Computed values

Mn₂GaAl in Pmmm was studied in r2SCAN, where its position of the reflectivity dip equals 430 nm and its dip reflectance equals 44 %. Measurements on Fe2P (P-62m) find a net moment of 0.98 μB/atom (by magnetisation measurements, on a single crystal). Within r2SCAN+D4, hexagonal Fe₂P is found to have a net magnetic moment μ of 1.04 μB per atom. Within r2SCAN, Cu2Ag5 in I4/mmm is found to have a mean atoms-in-molecules (AIM) basin volume for Cu of 12.2 Å³ and a mean atoms-in-molecules (AIM) basin volume for Ag of 17.0 Å³. Within r2SCAN+U+rVV10, Fe₂PdBr₆Cl₂ in P-3 is found to have a volume of 30.1 Å³/atom. an YNiSb(110)/GaSb(110) stack was studied in r2SCAN+rVV10, where its W_sep equals 1.89 J/m2, its smallest cross-interface atomic separation equals 2.62 Å and its interface dipole Δ equals -0.47 eV. BaMn₂(PO₄)₂ in I4₁/acd was studied in r2SCAN+U shifted to the HSE06 gap, where its refractive index perpendicular to the c axis at 589 nm equals 1.78 and its refractive index n in the crystallographic c direction at λ = 589 nm equals 1.76. Pt₄GeSi in P4/mmm was studied in r2SCAN, where its volume equals 16.1 Å³/atom. Mn₃O₄F₂ in C2/m was studied in r2SCAN+U, where its average Mn Bader charge equals 1.97 e, its average O Bader charge equals -1.10 e and its average F Bader charge equals -0.76 e. Within r2SCAN, CaRhGe in P4/nmm is found to have a net magnetic moment μ of 0.00 μB per atom. In₂₀As₉N₁₁ in P2₁ (no spin) was studied in r2SCAN+rVV10, where its volume equals 21.2 Å³/atom. NiAs-type CrSb in P6₃/mmc was studied in r2SCAN, where its interband imaginary permittivity ε″ at 3 eV equals 17 and its interband imaginary permittivity ε″ at 5 eV equals 9.6. LiAcHf2N4 in Cmcm was studied in r2SCAN, where its conduction-band density-of-states effective mass equals 0.40 m_e, its effective density of states for electrons at T = 300 K equals 6.3e+18 per cm³, its splitting between the lowest and second-lowest conduction bands equals 0.77 eV, its hole effective mass mp* equals 1.0 m_e, its DOS effective mass m*_DOS (holes) equals 1.8 m_e and its valence-band effective DOS at 300 K equals 5.8e+19 per cm³.